First-principles data

1. Fe5Co2Ni (P4/mmm): r2SCAN largest local moment 3.04 μB, magnetization 2.39 T, magnitude of the spin polarisation P at the Fermi energy 52 %, energy change from FM to the most stable non-FM ordering 198 meV per magnetic atom
2. GaRuO4 (P-421m): SCAN largest local moment 1.37 μB, magnetization 0.00 T, energy change from FM to the most stable non-FM ordering -142 meV per magnetic atom
3. Ti4In3B2 (P-6m2): r2SCAN largest local moment 0.78 μB, magnetization 0.00 T, magnitude of the spin polarisation P at the Fermi energy 0.00 %, energy change from FM to the most stable non-FM ordering -34 meV per magnetic atom
4. Sr2Mo2O5 (C2/c): r2SCAN largest local moment 0.66 μB, magnetization 0.00 T, energy change from FM to the most stable non-FM ordering -14 meV per magnetic atom
5. MnHfTi3N4 (P4/nmm): r2SCAN largest local moment 2.89 μB, magnetization 0.00 T, magnitude of the spin polarisation P at the Fermi energy 0.00 %, energy change from FM to the most stable non-FM ordering -47.4 meV per magnetic atom
6. Zn7Be8RhS16 (P1): r2SCAN (remark: the magnetic order is undecided) largest local moment 1.54 μB, magnetization 0.06 T, energy change from FM to the most stable non-FM ordering -4 meV per magnetic atom
7. BiFe7(PO4)8 (P1): r2SCAN+U (remark: the magnetic order is undecided) largest local moment 3.86 μB, magnetization 0.08 T, energy change from FM to the most stable non-FM ordering -14 meV per magnetic atom
8. Mn2Pd (Cmmm): r2SCAN largest local moment 4.03 μB, magnetization 0.00 T, magnitude of the spin polarisation P at the Fermi energy 0.00 %, energy change from FM to the most stable non-FM ordering -159 meV per magnetic atom
9. HfWO4 (P21): r2SCAN+U (remark: the magnetic order is undecided) largest local moment 0.98 μB, magnetization 0.32 T, energy change from FM to the most stable non-FM ordering 0.0 meV per magnetic atom
10. Pd6B (C2): r2SCAN (remark: the magnetic order is undecided) largest local moment 0.27 μB, magnetization 0.05 T, magnitude of the spin polarisation P at the Fermi energy 33 %, energy change from FM to the most stable non-FM ordering 0.0 meV per magnetic atom
11. epsilon-FeSi: r2SCAN (remark: the magnetic order is undecided) largest local moment 1.50 μB, magnetization 0.00 T, magnitude of the spin polarisation P at the Fermi energy 0.00 %, energy change from FM to the most stable non-FM ordering -2 meV per magnetic atom [measured: FeSi (phase not stated): saturation moment per atom = 0.1 μB (5 K, disordered alloy, per Fe atom, magnetisation measurements)]
12. Mn9Rh2Te9 (P-3): r2SCAN (remark: the magnetic order is undecided) largest local moment 4.33 μB, magnetization 0.58 T, magnitude of the spin polarisation P at the Fermi energy 100 %, energy change from FM to the most stable non-FM ordering -17 meV per magnetic atom
13. CoNi2In5 (C222): r2SCAN (remark: the magnetic order is undecided) largest local moment 1.74 μB, magnetization 0.13 T, magnitude of the spin polarisation P at the Fermi energy 5 %, energy change from FM to the most stable non-FM ordering 0.0 meV per magnetic atom
14. Mn5Al2Si3 (P21): r2SCAN largest local moment 2.79 μB, magnetization 1.13 T, magnitude of the spin polarisation P at the Fermi energy 68 %, energy change from FM to the most stable non-FM ordering 18 meV per magnetic atom
15. Ba4Mn3O10 (Cmce): r2SCAN+U largest local moment 2.55 μB, magnetization 0.00 T, energy change from FM to the most stable non-FM ordering -20 meV per magnetic atom [measured: ordered moment = 2.23 μB (orthorhombic, zigzag chains of face-sharing trimers, powder, for Mn, neutron diffraction)]
16. NiTi6N7 (I4/mmm): r2SCAN largest local moment 1.34 μB, magnetization 0.00 T, magnitude of the spin polarisation P at the Fermi energy 0.00 %, energy change from FM to the most stable non-FM ordering -219 meV per magnetic atom